compound & space group & case & observed & method & average volume per atom [A^3/atom] \\
\hline
tetragonal BaSe$_2$S & P$\bar{4}$2$_1$m & -1% uniaxial strain along [100] & - & mBEEF & 29.5 \\
CaRuIrP2 & I-4m2 & - & - & DFT-r2SCAN & 15.9 \\
BaMgPF & P4/nmm & - & - & DFT-PBEsol & 21.5 \\
tetragonal Bi$_3$Ba$_2$ & P4/mbm & - & Bi3Ba2 (Immm): volume = 38.43 Å³/atom (293 K, diffraction) & r²SCAN+rVV10 & 38.4 \\
trigonal Ta$_3$NaLi$_2$O$_9$ & P$\bar{3}$m1 & - & - & DFT-PBEsol & 12.3 \\
cubic Ga$_2$PtLi & Fm$\bar{3}$m & - & volume = 13.87 Å³/atom (diffraction) & DFT-r2SCAN & 14.2 \\
monoclinic SnCo & C2/m & - & - & PET-OMat-S (machine-learned potential) & 16.6 \\
tetragonal Mg$_5$S$_4$Se & I4/mmm & - & - & DFT-HSE06 & 18.1 \\
orthorhombic Ni$_{12}$Pt$_2$MoCr & Cmmm & - & - & DFT-PBEsol & 11.3 \\
hexagonal Sc$_2$SbSe & P$\bar{6}$m2 & - & - & PET-MAD-S 1.6 (machine-learned potential) & 23.4 \\
cubic La$_2$C$_3$ & I$\bar{4}$3d & - & volume = 17.14 Å³/atom (diffraction) & DFT-r2SCAN & 17.2 \\
monoclinic Co$_3$As$_2$O$_8$ & P2$_1$/c & - & - & r²SCAN+U & 11.2 \\
orthorhombic NpPb$_2$AgS$_5$ & Cmc2$_1$ & - & - & r²SCAN+rVV10 & 24.2 \\
Sc3YN2 & P63/mmc & - & - & DFT-PBEsol & 16.4 \\
rhombohedral ZrY$_3$Na$_3$S$_8$ & R$\bar{3}$m & - & - & DFT-r2SCAN & 23.7 \\
TaNiIrZn & I-4m2 & - & - & DFT-r2SCAN & 13.9 \\
Ca2ZnAs2 & Cmc21 & - & - & DFT-r2SCAN & 23.7 \\
rhombohedral Pb$_3$MgS$_2$Se$_2$ & R3m & - & - & DFT-PBEsol & 25.0 \\
LaGaAl2 & Amm2 & - & - & DFT-r2SCAN & 22.1 \\
tetragonal Ni$_3$Fe & I4/mmm & - & Ni3Fe (Pm-3m): volume = 11.14 Å³/atom (diffraction) & DFT-r2SCAN & 10.8 \\
L12 Rh$_3$Nb & - & - & volume = 14.34 Å³/atom (diffraction) & MS1 & 14.3 \\
trigonal MgSr$_2$Te$_3$ & P$\bar{3}$m1 & P-3m1 order with 17% unlike pairs & - & SevenNet-0 (machine-learned potential) & 34.1 \\
tetragonal GaCuLa$_2$ & P4/mmm & - & - & DFT-r2SCAN & 25.6 \\
tetragonal Au$_4$Zr & I4/m & -1% biaxial strain in the (001) plane & - & DFT-PBEsol & 17.5 \\
CdSe & Fm-3m & -2% biaxial strain in the (001) plane & unstrained CdSe (P63mc): volume = 28.05 Å³/atom (diffraction) & DFT-PBEsol & 21.7 \\
Cu$_2$HgGe$_{0.133}$Sn$_{0.867}$S$_4$ & I$\bar{4}$2m & chemically disordered alloy & - & DFT-r2SCAN & 21.1 \\
tetragonal CdAgCsSe$_2$ & I$\bar{4}$m2 & - & - & SevenNet-0 (machine-learned potential) & 30.9 \\
tetragonal GaCuAg$_2$S$_4$ & I$\bar{4}$ & - & - & DFT-r2SCAN & 20.6 \\
monoclinic C$_2$H$_4$LiN$_5$O$_6$ & C2/c & - & - & r²SCAN+rVV10 & 9.8 \\
trigonal Ta$_2$Li$_2$SeO$_3$ & P3m1 & - & - & DFT-HSE06 & 11.5 \\
rhombohedral Y$_8$AsTe$_4$S$_3$ & R$\bar{3}$m & - & - & r²SCAN+rVV10 & 25.3 \\
trigonal Al$_2$PSb & P3m1 & - & - & PET-OMAD-S (machine-learned potential) & 24.5 \\